DFT (r2SCAN) run on Nb5Ni4As4 (I4/m) finished: interband ε2 at 3 eV = 16, interband ε2 at 5 eV = 10
DFT (r2SCAN) run on Sc5MgPd6 (Immm) finished: density of states at the Fermi level = 0.54 per eV per atom
DFT (r2SCAN) run on CaTe2O5 (P21/c, no. 14) finished: ρ = 4.56 g/cm³, signed distance to the hull of all other phases (positive above) = -15 meV/atom, cohesive energy = 4.36 eV per atom
r2SCAN+D3(BJ) run on HfZrS3Te (Cm), -0.75% biaxial strain in the (100) plane finished: volume = 24.9 Å³ per atom
DFT (r2SCAN) run on orthorhombic PdGe, Ni as a dilute alloying solute (remark: it replaces Pd) finished: solution energy E_sol at solute saturation = 0.19 eV, relaxation volume ΔV_rel = -5.2 Å³ per solute atom
DFT (r2SCAN) run on ordered Y2NBr2.5Cl0.5 (Cm, no. 8) finished: hole conductivity effective mass (directional harmonic mean) = 2.772 m_0, energy relative to the composition-weighted average of Y2NCl3 and Y2NBr3 in their C2/m forms = -2.504 meV/atom
r2SCAN+U run on Sr(VO)2(PO4)2·4H2O (Cc, no. 9) finished: Weiss temperature θW = 2.1 K
DFT (r2SCAN) run on K2Cd(O2)(SeO4)2 (P-1, no. 2) finished: volume = 16.1 Å³ per atom
DFT (r2SCAN) run on KHf2TiN4 (Pm), (001) surface finished: surface energy σ = 0.46 J m⁻²
r2SCAN+rVV10 run on K3Nb2Se11 (P21/c, no. 14) finished: theoretical electronic band gap = 1.17 eV
DFT (r2SCAN) run on Dy4CrGa12 (Im-3m, no. 229) (remark: 4f moments left out) finished: normalized volume derivative of the magnetic moment, (V/M)(dM/dV) = 1.12, bulk modulus = 80.1 GPa
r2SCAN+U shifted to the HSE06 gap run on MgV8(PO4)12 (P1, no. 1) finished: theoretical offset of the absorption onset above the band gap = 0.04 eV, absorption threshold for vertical transitions at α = 10 μm⁻¹ = 3.48 eV, α at 589 nm (direct transitions only) = 0.27 per μm, ideal PCE at 0.5 μm absorber thickness (direct transitions only) = 19.5 %
DFT (r2SCAN) run on Sr3Ni4As4 (Immm, no. 71) finished: mean ε2 over 800–2500 nm (interband only, no Drude term) = 20
r2SCAN+rVV10 run on BaSn3I8 (R-3m, no. 166) finished: Ba 5p orbital occupancy per atom = 6.0, band center ε_5p − E_VBM of occupied Ba states = -12.69 eV, Sn 5s orbital occupancy per atom = 2.0, band center ε_5s − E_VBM of occupied Sn states = -5.37 eV, Sn 5p orbital occupancy per atom = 1.7, I 5p orbital occupancy per atom = 5.3
r2SCAN+rVV10 run on C16H13ClFN3O2S (P-1, no. 2) finished: F 2p orbital occupancy per atom = 5.3, band center ε_2p − E_VBM of occupied F states = -6.12 eV
DFT (r2SCAN) run on V6WMo5 (Immm) finished: elastic stiffness C11 = 323 GPa, elastic stiffness C12 = 163 GPa, elastic stiffness C13 = 236 GPa, elastic stiffness C22 = 391 GPa, elastic stiffness C23 = 163 GPa, elastic stiffness C33 = 325 GPa
DFT (r2SCAN) run on ZrCu4ZnAl2 (R-3m) finished: interband ε2 at 0.5 eV = 47, interband ε2 at 0.75 eV = 33, interband ε2 at 1 eV = 38, interband ε2 at 1.25 eV = 30, interband ε2 at 1.5 eV = 24, interband ε2 at 2 eV = 16
DFT (r2SCAN) run on CaCuSF (P4/nmm, no. 129) finished: Ca–F nearest-neighbor distance = 2.32 Å, Cu–S nearest-neighbor distance = 2.40 Å
DFT (PBEsol) run on SrMgZnAl2 (I-4m2, no. 119), in the SrMgZnGa2 lattice finished: intrinsic resistivity at 300 K = 12.9 uOhm cm
DFT (r2SCAN) run on Ba2PdPt4Sb3 (P-4m2, no. 115) finished: principal component of the electric field gradient at the barium site = -0.83 ×10²¹ V/m², asymmetry parameter of the electric field gradient at Ba = 0.72, Ba NQCC (absolute value) = 4.73 MHz, position of the highest-frequency peak in the barium NQR spectrum = 2.56 MHz, principal component of the electric field gradient at the palladium site = 2.43 ×10²¹ V/m², asymmetry parameter of the electric field gradient at Pd = 0.00
DFT (r2SCAN) run on Y5Pt2Ag (I4/mcm) finished: magnetisation μ0M = 0.039 T, degree of spin polarisation at the Fermi energy = -2 %
DFT (r2SCAN) run on CsHg(NO3)Cl2 (P63/mmc, no. 194) finished: optical dielectric constant = 2.74, n = 1.65, linear birefringence = 0.047, normal-incidence reflectance below the band gap = 0.061, optical polarizability = 15.3 Å³ per formula unit, highest LO frequency of the IR-active modes = 1383 cm⁻¹; vs experimental value: size of the birefringence = 0.145 (at 546 nm)
DFT (r2SCAN) run on NaGaSi (P4/nmm, no. 129) finished: theoretical electronic band gap = 0.00 eV
DFT (r2SCAN) run on Sc9MgIn2 (P4/mmm, no. 123) finished: magnetisation μ0M = 0.22 T, degree of spin polarisation at the Fermi energy = 60 %